Simulation summary

## CF₂Gd₂ (space group P-3m1)
r2SCAN results
Néel point: 16 K
molecular-field ordering temperature: 33 K
Weiss temperature: -2.6 K
magnon band width: 3.9 meV
maximum magnon velocity: 0.73 km s⁻¹
lowest magnon propagation speed: 0.23 km s⁻¹

## F₅FrNiPd (space group Imma)
r²SCAN+U results
Néel point: 20 K
molecular-field ordering temperature: 34 K
Weiss temperature: -19 K
magnon band width: 11 meV
maximum magnon velocity: 4.4 km s⁻¹
lowest magnon propagation speed: 1.9 km s⁻¹

## BaSrFe4O8 (space group Imm2)
r2SCAN results
Néel point: 947 K
molecular-field ordering temperature: 1530 K
Weiss temperature: -1470 K
magnon band width: 175 meV
maximum magnon velocity: 50 km s⁻¹

## fayalite (Fe₂O₄Si)
r²SCAN+U results
Néel point: 37 K
molecular-field ordering temperature: 59 K
Weiss temperature: -62 K
magnon band width: 11 meV
maximum magnon velocity: 2.1 km s⁻¹
lowest magnon propagation speed: 1.4 km s⁻¹
measured: Néel temperature = 66 K (fayalite), Curie-Weiss temperature = -37 K (fayalite)

## Sc₂ZnZr (space group P4/mmm)
r2SCAN results
remark: With all its spins parallel, the crystal lies 3.0 meV per spin above this order in r2SCAN, which is far less than in the model. So its spins don't follow the model, and none of these values can be relied on
Néel point: 80 K
molecular-field ordering temperature: 116 K
Weiss temperature: -40 K
magnon band width: 153 meV
maximum magnon velocity: 48 km s⁻¹
lowest magnon propagation speed: 16 km s⁻¹

## (NH₄)₂FeF₅·H₂O (space group Pbcn)
r²SCAN+U+rVV10 results
Néel point: 4.1 K
molecular-field ordering temperature: 10 K
Weiss temperature: -11 K
magnon band width: 1.1 meV
maximum magnon velocity: 0.63 km s⁻¹
lowest magnon propagation speed: 0.24 km s⁻¹
measured: Curie-Weiss temperature = -8.5 K (magnetic susceptibility)

## CoKO₈S₂ (space group P-1)
r²SCAN+U results
Néel point: 14 K
molecular-field ordering temperature: 37 K
Weiss temperature: -30 K
magnon band width: 5.2 meV
maximum magnon velocity: 3.0 km s⁻¹

## F₈NaOs (space group P4/nmm)
r2SCAN results
Néel point: 8.2 K
molecular-field ordering temperature: 18 K
Weiss temperature: -13 K
magnon band width: 10 meV
maximum magnon velocity: 5.8 km s⁻¹
lowest magnon propagation speed: 1.8 km s⁻¹

## CuMg2TeO6 (space group P1)
r²SCAN+U results
Néel point: 3.9 K
molecular-field ordering temperature: 5.1 K
Weiss temperature: 1.3 K
magnon band width: 3.6 meV
maximum magnon velocity: 1.0 km s⁻¹
lowest magnon propagation speed: 0.48 km s⁻¹

## Fe2HBr6 (space group P-1)
r²SCAN+U+rVV10 results
Néel point: 32 K
molecular-field ordering temperature: 101 K
Weiss temperature: -120 K
magnon band width: 12 meV
maximum magnon velocity: 5.1 km s⁻¹
lowest magnon propagation speed: 1.6 km s⁻¹

## CuGd₂KS₄ (space group Cmcm)
r2SCAN results
Néel point: 8.4 K
molecular-field ordering temperature: 13 K
Weiss temperature: -18 K
magnon band width: 1.1 meV
maximum magnon velocity: 0.53 km s⁻¹
lowest magnon propagation speed: 0.26 km s⁻¹

## scheelite GdO₄Ta
r2SCAN results
Néel point: 2.2 K
molecular-field ordering temperature: 3.3 K
Weiss temperature: -3.2 K
magnon band width: 0.25 meV
maximum magnon velocity: 0.098 km s⁻¹
lowest magnon propagation speed: 0.08 km s⁻¹
measured: GdO4Ta (C2/c): Curie-Weiss temperature = -2.77 K (fitted from 50 to 300 K, by magnetic susceptibility, on a polycrystal)